At the r2SCAN level, SrLi5 (P6/mmm) shows a mass density of 1.23 g/cc, a ΔE vs. competing phases of 11 meV per atom, a cohesive energy per atom of 1.61 eV atom⁻¹ and a DOS at EF of 0.57 per eV per atom.

According to r2SCAN, U2CS (C2/m) has a mass density of 11.54 g/cc, a cohesive energy per atom of 6.40 eV atom⁻¹ and a DOS at EF of 0.529 per eV per atom.

According to PBEsol, ruarsite (RuAsS) (P21/c) has a mass density of 7.233 g/cc, a nearest-neighbor distance averaged over all atoms of 2.326 angstrom, an a-axis length of 5.886 angstrom, a unit cell dimension b of 5.872 angstrom, a c-axis length of 5.934 angstrom and a lattice angle β of the conventional cell of 111.3 °. Experiment gives it a density of 7.08 g/cm³ (ruarsite) and a = 5.945, b = 5.92, c = 6.025 Å (X-ray powder diffractometry, on the paper's own axes).

At the r2SCAN level, NiLaPO (P4/nmm) shows a mass density of 6.13 g/cc, a ΔE vs. competing phases of -41 meV per atom, a cohesive energy per atom of 5.83 eV atom⁻¹ and a DOS at EF of 0.33 per eV per atom.